Computed values

crystal & space group & case & method & remark & result & measured \\
\hline
HfRaS$_3$ & I4/mcm, no. 140 & - & r2SCAN & - & density 6.58 g/cm³; energy above competing phases -10 meV/atom; cohesive energy 5.45 eV/atom & - \\
ceria (ceric oxide) & Fm$\bar{3}$m, no. 225 & +2% isotropic strain within the (001) plane & SevenNet-0 (machine-learned potential) & without LO-TO splitting & top optical phonon 423 cm-1 & unstrained CeO2 (fluorite, Fm-3m): highest zone-centre phonon = 465 cm⁻¹ \\
manganese monoselenide (MnSe) & Cm, no. 8 & - & r2SCAN+rVV10 & - & net moment 0.00 μB/atom & - \\
CaCdGe & P-62m & - & PBEsol, Reuss's bound at 300 K & - & Reuss bulk modulus at 300 K by PBEsol 52 GPa & - \\
(11$\bar{2}$0) ordered Cd$_{0.4}$Zn$_{0.6}$S surface & R3m, no. 160 & 7.8 Å slab & AM05 & - & surface energy 0.38 J/m2 & - \\
AuCsCl$_2$ & Pa$\bar{3}$, no. 205 & - & r2SCAN & - & volume 38.7 Å³/atom & - \\
Al$_2$BAs$_3$ & I$\bar{4}$m2, no. 119 & -0.5% isotropic strain within the (110) plane & LDA & - & volume 19.1 Å³/atom & - \\
(100) FeB-type zirconium monosilicide surface & - & 13.9 Å slab & RPBE & - & work function 2.48 eV & - \\
corundum-type Ta$_2$Mg$_4$O$_9$ & - & temperature: 300, bands: hse06, carriers: holes, doping: 19 & AMSET (r2SCAN's bands fitted to HSE06's, with spin-orbit coupling) & - & share of polar phonons in the pure crystal's scattering of holes at 300 K 94 %; rate at which polar phonons scatter holes in the pure crystal at 300 K 49.6 per ps; mobility with 10¹⁹ holes per cm³ at 300 K by AMSET 11 cm²/(V s); conductivity with 10¹⁹ holes per cm³ at 300 K by AMSET 18 S/cm; Seebeck coefficient with 10¹⁹ holes per cm³ at 300 K by AMSET 402 μV/K & - \\
carborundum (SiC) & P3m1, no. 156 & +1% uniaxial deformation along [1$\bar{1}$00] & PBEsol & - & energy relative to the unstrained cell 1.461 meV/atom; uniaxial stress, positive in tension 4.400 GPa & - \\
MoTa & Pm$\bar{3}$m, no. 221 & - & PBEsol & - & volume 16.3 Å³/atom & - \\
germanium(II) telluride (GeTe) & - & slab cut parallel to the (11$\bar{2}$0) plane, roughly 10 Å in thickness, outermost Ge sites occupied by Pb & LDA & - & electron affinity 4.13 eV & - \\
caesium iodide (CsI) & P6$_3$/mmc, no. 194 & - & PBE & - & density 1.33 g/cm³; energy above competing phases 113 meV/atom; cohesive energy 2.47 eV/atom & CsI (CsCl structure, Pm-3m): density = 4.52 g/cm³ (295 K); CsI (Pm-3m): cohesive energy = 128.3 kcal/mol, or 2.782 eV per atom (298 K) \\
NbCO$_4$ & Cmm2, no. 35 & - & r2SCAN+D4 & without LO-TO splitting & top optical phonon 1713 cm-1 & - \\
BiHgK & P6$_3$/mmc, no. 194 & - & r2SCAN+rVV10 & - & energy of formation -0.36 eV/atom & - \\
Cu2Be3Se4 & P-4m2 & - & HSE06 & - & calculated band gap 2.60 eV & - \\
BiGeF5 & P21 & - & PBE & - & net moment 0.00 μB/atom & - \\
NaAuCO3 & P4/mcc & - & r2SCAN & - & density 3.83 g/cm³; cohesive energy 4.70 eV/atom & - \\
potassium bromoplatinite (K$_2$PtBr$_4$) & P4/mmm, no. 123 & - & r2SCAN+rVV10 with independent particles and HSE06's gap & - & electronic permittivity by independent particles 3.34; Abbe number 24.2; spread of the onset of absorption between polarisations 0.80 eV; limiting solar efficiency of a film 500 nm thick 0.4 %; absorption coefficient at 589 nm 0.00 per μm & - \\
Ga$_3$Zr & Pm$\bar{3}$m, no. 221 & - & r2SCAN & - & density 7.29 g/cm³; energy above competing phases 40 meV/atom; cohesive energy 4.03 eV/atom; states at Fermi level 0.36 per eV per atom & - \\
Bi3SbSe3Te3 & Pm & sheet, 1 layer & PET-OMAD-S+D3(BJ) (machine-learned potential) & - & cleavage energy 0.68 J/m2 & - \\
YCI & C2/m, no. 12 & 2D slab, 2 monolayers & PBE+D3(BJ) & - & cleavage energy 0.28 J/m2 & - \\
MgLi$_2$S$_2$ & P4$_2$/nmc, no. 137 & - & HSE06 & - & net moment 0.00 μB/atom & - \\
aluminium (Al) & Fm$\bar{3}$m, no. 225 & +1.5% biaxial strain parallel to (001), zero out-of-plane strain & r2SCAN & - & density of states within about 0.2 eV of the Fermi level 0.360 states/eV per atom; mean Fermi velocity 15.42 10⁵ m/s; Drude plasma energy (mean over directions) 12.38 eV; Drude plasma energy (in the basal plane) 12.47 eV; Drude plasma energy (along c) 12.20 eV; resistivity times mean free path, ρλ (mean over directions) 5.314 10⁻¹⁶ Ω m² & unstrained Al (Fm-3m): plasma energy = 14.98 eV, plasma energy = 15.1 eV (Drude plasma energy), plasma energy = 12.3 eV (Drude fit to optical data), product of resistivity and mean free path = 7.6 10⁻¹⁶ Ω m² (single crystal, by Fuchs' model, residual resistivity against thickness) \\
B2 YZn & Pm-3m & - & LDA & - & density of states within about 0.2 eV of the Fermi level 1.162 states/eV per atom; mean Fermi velocity 2.784 10⁵ m/s & - \\
BAl$_2$PAs$_2$ & P3m1, no. 156 & - & PBEsol & - & density 3.575 g/cm³; mean distance to the nearest neighbour 2.236 Å; lattice constant a 3.749 Å; lattice constant c 9.372 Å; mean distance from the B site to its 4 nearest neighbours 2.212 Å & - \\
(010) HgCd$_2$STe$_2$ surface & Imm2, no. 44 & 4.5 Å slab & SCAN & doubtful: it includes the strain energy of another functional's geometry & surface energy 0.20 J/m2 & - \\
Mg2ZnN2 & P21/m & - & r2SCANh & - & net moment 0.00 μB/atom & - \\
ordered CdSe$_{0.2}$Te$_{0.8}$ & R3m, no. 160 & - & bond-order (force field) & - & elastic constant C44 15.43 GPa & - \\
Mn4Te3S & Cmcm & - & r2SCAN+rVV10 & - & net moment 0.00 μB/atom & - \\
BNH$_2$ & P3m1, no. 156 & - & r2SCAN+D4 & - & density 1.83 g/cm³; energy above competing phases 43 meV/atom & BNH2 (tetragonal, P41212): density = 1.115 g/cm³ (115 K, calculated from lattice parameters) \\
scheelite scandium(III) phosphate & - & - & r2SCAN & - & net moment 0.00 μB/atom & - \\